First-principles data

Calculations on Sc$_{3}$Ni$_{8}$Al [R3m] with DFT-r2SCAN yield a stiffness matrix element C$_{11}$ of 256 GPa, a stiffness matrix element C$_{12}$ of 124 GPa, a stiffness matrix element C$_{13}$ of 106 GPa, a stiffness matrix element C$_{33}$ of 275 GPa, a stiffness matrix element C$_{44}$ of 56.2 GPa and a stiffness matrix element C$_{14}$ of -14.1 GPa.

With r2SCAN+rVV10 with HSE06 band edges, we obtain for Se vacancy in HgCd3Se4 [P-43m] (in the growth that favours it most) a defect formation energy of the +2 charge state for E$_{F}$ at the valence band edge of 0.42 eV, a defect formation energy of the 0 charge state for E$_{F}$ at the valence band edge of 1.79 eV and a defect formation energy of the -1 charge state for E$_{F}$ at the valence band edge of 3.51 eV.

With r2SCAN+U+rVV10, we obtain for TiW$_{2}$O$_{6}$ [P4$_{2}$/mnm] a maximum local magnetic moment of 0.91 μB and a μ_0M_s of 0.00 T.

With r2SCAN+rVV10, we obtain for bismuth substituting for tin in SrSnO$_{3}$ [Cmcm] (1/6 substitution) (remark: doubtful: it includes the strain energy of another functional's geometry) a ΔE$_{sub}$ of 3.02 eV.

With DFT-r2SCAN, we obtain for Hf$_{3}$Ru$_{2}$Au [P4/mmm] a lowest optical-branch frequency at the BZ center (negative for an imaginary mode) of 52.39 cm^-1.

Calculations on C12H16Cl4CuN2 [C2/c] with r2SCAN+rVV10 yield a net magnetic moment μ of 0.00 μ_B/atom.

With DFT-r2SCAN, we obtain for a (100) slab of Ba$_{3}$V$_{4}$O$_{13}$ [C2/c] (top layer Ba, then 2 O) a γ$_{surf}$ of 0.40 J m⁻².

With r2SCAN + spin-orbit coupling, we obtain for FeNi$_{3}$Pt [P$\bar{1}$] a spin magnetization of 1.11 T.

With DFT-r2SCAN, we obtain for Li$_{5}$OsO$_{5}$ [C2/m] an electron m* (∥ b) of 0.65 m₀ and an electron effective mass m$_{e}$* along the a direction of 13 m₀.

With DFT-r2SCAN, we obtain for Sc$_{2}$AgIn [P4/mmm] a G of 35.3 GPa, a Young's modulus of 92.4 GPa, a Poisson's ratio of 0.31, a volumetric mass density of 6.10 g/cc, an incompressibility K of 80.5 GPa and a Ranganathan–Ostoja-Starzewski anisotropy index of 2.4.

With DFT-r2SCAN, we obtain for SrCa$_{2}$LaPt [P4/mmm] a density of states at the Fermi level with spin-orbit coupling of 0.57 per eV per atom.

Calculations on Zr$_{2}$NbGa [P4/mmm] with DFT-r2SCAN yield an avg. Bader vol. (Zr) of 16.8 Å^3, an avg. Bader vol. (Nb) of 21.8 Å^3 and an avg. Bader vol. (Ga) of 22.4 Å^3.

With r2SCAN+U+rVV10, we obtain for C$_{2}$H$_{7}$Cl$_{2}$MnNO$_{2}$ [C2/c] an electron effective mass of 7.20 m₀.

Calculations on La$_{2}$FeN$_{3}$ [Immm] with DFT-r2SCAN yield a T$_{N}$ of 162 K, a magnetic transition temperature (MFA) of 545 K, a Θ$_{CW}$ of -436 K, an energy span of the magnon dispersion of 105 meV and a maximum spin-wave velocity of 57 km s⁻¹.

With DFT-r2SCAN, we obtain for the (101) face of Cu3TmBa2O6 [P4/mmm, tetragonal] (CuO termination above Ba) a Cu surface-atom displacement along the outward normal, referenced to the slab center of 0.15 Å and an O surface-atom displacement along the outward normal, referenced to the slab center of 0.14 Å.

Calculations on p-type conduction in BaSi$_{7}$P$_{10}$ [P1] with r2SCAN + spin-orbit coupling (remark: The undoped crystal's own electrons and holes change the coefficient by 10 μV/K or more up to 10¹⁸ per cm³ at 900 K, and the second set's often at heavier doping and lower temperature too. Those values hang on the gap, and on giving electrons and holes the same relaxation time. r2SCAN usually makes a gap too narrow. HSE06 gives these bands a gap of 1.38 eV) yield a S (600 K, doping 1e+18 cm⁻³) of 671 μV K⁻¹, a S (600 K, doping 1e+19 cm⁻³) of 473 μV K⁻¹, a S (600 K, doping 1e+20 cm⁻³) of 276 μV K⁻¹ and a S (600 K, doping 1e+21 cm⁻³) of 87 μV K⁻¹.

With r2SCAN+rVV10, we obtain for Tl$_{3}$IrF$_{7}$ [Cm] a calculated bandgap of 0.33 eV.

Calculations on HfCl4 [P2/c] (at 300 K) with r2SCAN+rVV10 yield a median mean free path Λ of thermal energy carriers of 12 nm, a thermal-conductivity-weighted median phonon group velocity of 1.5 km s⁻¹ and a median phonon lifetime (heat-carrying modes) of 7.9 ps.

Calculations on ordered Ge$_{0.4}$Si$_{0.6}$ [R$\bar{3}$m] with DFT-r2SCAN yield a lowest optical-branch frequency at the BZ center (negative for an imaginary mode) of 63.23 cm^-1, a directionally averaged lattice thermal conductivity κ$_{L}$ at 300 K of 75.34 W/m-K, a lattice thermal conductivity κ$_{⊥}$ (normal to c) at 300 K of 84.66 W/m-K and a lattice thermal conductivity (κ$_{xx}$ + κ$_{yy}$ + κ$_{zz}$)/3 at 300 K with one isotope per element of 90.14 W/m-K.

Calculations on Ca$_{2}$PtSn [P2$_{1}$/m] with DFT-r2SCAN yield a resistivity–mean free path product along the worst axis of 158 ×10⁻¹⁶ Ω m².

Calculations on ordered Pb$_{2}$ZnS$_{1.5}$Se$_{1.5}$ [C2/m] with MACE-MPA-0 (machine-learned potential) yield a lowest optical-branch frequency at the BZ center (negative for an imaginary mode) of -76.84 cm^-1.

With r2SCAN+rVV10, we obtain for P63/mmc K3Bi(0001) on R-3c Al2O3(01-12) a work of separation of 0.416 J m⁻², a closest atomic contact across the interface of 2.61 Å and an interface dipole of -1.52 eV.

Calculations on Ca$_{3}$RhCu$_{3}$ [C2/m] with DFT-r2SCAN yield a resistivity–mean free path product along the worst axis of 32.1 ×10⁻¹⁶ Ω m².

With DFT-PBEsol, we obtain for CeCoGeH [P4/nmm] an atomic volume of 14.1 A^3/atom. In the lab, it shows a volume of 15.78 Å³/atom (diffraction).